Calculated properties

| compound | symmetry | case | theory | remark | result | expt. |
|---|---|---|---|---|---|---|
| ordered Hf0.5Zr0.5O2 | Cmmm | shear strain of +0.75% between the [100] and [001] directions | HSE06+BSE | - | binding energy of the first direct exciton 0.449 eV; n at 589 nm including e–h interaction 2.213 | - |
| SiF4 | C2/c | - | HSE06+BSE | - | binding energy of the first direct exciton 3.306 eV; energy of the lowest optically active exciton 8.076 eV; n at 589 nm including e–h interaction 1.357 | - |
| AlSF | Amm2 | - | HSE06+BSE | - | binding energy of the first direct exciton 0.732 eV; energy of the lowest optically active exciton 3.552 eV; n at 589 nm including e–h interaction 2.055 | - |
| TaAlO4 | P21/c | - | HSE06+BSE | - | binding energy of the first direct exciton 0.778 eV; energy of the lowest optically active exciton 4.694 eV; n at 589 nm including e–h interaction 2.196 | - |
| Mg4O3F2 | C2/m | - | HSE06+BSE | - | binding energy of the first direct exciton 0.780 eV; energy of the lowest optically active exciton 5.544 eV; n at 589 nm including e–h interaction 1.675 | - |
| TiRbKF4Cl2 | Cm | - | HSE06+BSE | - | binding energy of the first direct exciton 2.607 eV; energy of the lowest optically active exciton 2.814 eV | - |
| ordered Cs0.5K0.5H | R3m | lattice parameters set to RbKH2 values | HSE06+BSE | - | binding energy of the first direct exciton 0.606 eV; energy of the lowest optically active exciton 3.073 eV; n at 589 nm including e–h interaction 2.061 | - |
| h-BN | P63/mmc | 2 GPa | HSE06+BSE | - | binding energy of the first direct exciton 0.676 eV; energy of the lowest optically active exciton 5.274 eV; n at 589 nm including e–h interaction 2.208 | BN (3-coordinated, P63/mmc) at ambient pressure: refractive index = 1.952 (at 589 nm, mean over crystal directions); BN (hBN, P63/mmc) at ambient pressure: exciton binding energy = 149 meV, or 0.149 eV (single crystal, optical absorption and cathodoluminescence) |
| Ta2CaO6 | C2/m | - | G0W0+BSE | - | binding energy of the first direct exciton 1.047 eV; energy of the lowest optically active exciton 5.490 eV; n at 589 nm including e–h interaction 2.006 | - |
| AlCa3O4F | I4/mcm | - | HSE06+BSE | - | binding energy of the first direct exciton 0.939 eV; n at 589 nm including e–h interaction 1.887 | - |
| α-CdUO4 | - | - | HSE06+BSE | doubtful | binding energy of the first direct exciton 0.602 eV; energy of the lowest optically active exciton 3.258 eV; n at 589 nm including e–h interaction 2.654 | - |
| Si2N2O | Cmc21 | - | HSE06+BSE | - | binding energy of the first direct exciton 0.515 eV; n at 589 nm including e–h interaction 1.868 | refractive index = 1.855 (at 589 nm, middle principal value) |